Computed values

crystal, symmetry, case, theory, calculated band-gap energy [eV], measured
SnSi3C4, "P-43m, no. 215", biaxially strained by -0.5% in the (111) plane, GW (G0W0 from PBE), 2.44, -
chalcopyrite lithium gallium diselenide, -, -, hybrid DFT (HSE06), 3.18, "band gap 3.4 eV (powder, optical band gap)"
W3SiP2, "P-6m2, no. 187", spin-unpolarized, DFT (r2SCAN), 0.00, -
Hg5Se2Te3(11-20), "R3m, no. 160", film thickness 9.2 Å, DFT (PBE), 0.65, -